Computed values

r²SCAN+rVV10 predicts that SeOF<sub>2</sub> (Pca2<sub>1</sub>, #29) has a Se–O nearest-neighbor distance of 1.62 Å and a Se–F nearest-neighbor distance of 1.73 Å.

r2SCAN gives Hg<sub>3</sub>Ca<sub>3</sub>Sb<sub>4</sub> (Cmc2<sub>1</sub>, #36) an average volume per atom of 29.4 Å³ per atom.

an estimate of Ce³⁺'s light (PBEsol ΔSCF and a learned potential's force constants, scaled to measurement) predicts that GdLaO<sub>3</sub> (Pnma, #62) (site: Gd) has an estimated photon energy of 5d → 4f emission from trivalent cerium of 2.46 eV.

r²SCAN+rVV10 gives PtSe2 (R-3m) a mean net atomic charge of Pt from Bader analysis of 0.17 e and a mean net atomic charge of Se from Bader analysis of -0.09 e.

r2SCAN gives Ni<sub>3</sub>Mg<sub>2</sub>Sc<sub>3</sub> (P6<sub>3</sub>/mcm, #193) an average Bader volume of Sc of 13.2 Å3, an average Bader volume of Mg of 6.0 Å3 and an average Bader volume of Ni of 28.8 Å3.

r²SCAN+rVV10 gives C<sub>6</sub>H<sub>8</sub>N<sub>4</sub>O<sub>2</sub> (P2<sub>1</sub>/c, #14) an E_above_hull of 161 meV atom⁻¹, an E<sub>coh</sub> per atom of 4.79 eV per atom and a density ρ of 1.81 g/cm^3.

r2SCAN predicts that Ga<sub>5</sub>Ru<sub>4</sub>Ni (P4/mmm, #123) has a formation energy per atom of -0.35 eV per atom.

PET-OMat-S (machine-learned potential) predicts that a Co<sub>2</sub>NbScSb<sub>2</sub>(110) slab (Pmn2<sub>1</sub>, #31) (t<sub>film</sub> = 11.3 Å) has a surface energy σ of 1.70 J/m^2.

LDA predicts that K4Cu4SeS3 (Imm2) (-1.2% biaxial strain in the (010) plane) has a calculated band gap E<sub>g</sub> of 0.27 eV.

HSE06+BSE predicts that Al<sub>2</sub>B<sub>3</sub>N<sub>5</sub> (I-4m2, #119) has a lowest direct exciton binding energy of 0.372 eV and a refractive index n at 589 nm with electron-hole interaction of 2.115.

PBEsol gives Ga<sub>2</sub>AlAg<sub>3</sub>O<sub>6</sub> (C2/m, #12) a transverse sound velocity v<sub>t</sub> of the polycrystalline aggregate of 2.781 km/s and a Debye temperature from elastic constants of 411.4 K.

r²SCAN+U gives Fe<sub>4</sub>Sm<sub>2</sub>Ba<sub>2</sub>O<sub>11</sub> (Cmmm, #65) a Pugh's ratio B/G of 1.92, a longitudinal wave speed c<sub>L</sub> of 6.34 km/s, a transverse elastic wave velocity v<sub>t</sub> of 3.51 km/s, an average sound velocity of 3.92 km/s, a θ<sub>D</sub> of 500 K and an amorphous limit of the lattice thermal conductivity of 1.4 W/(m·K).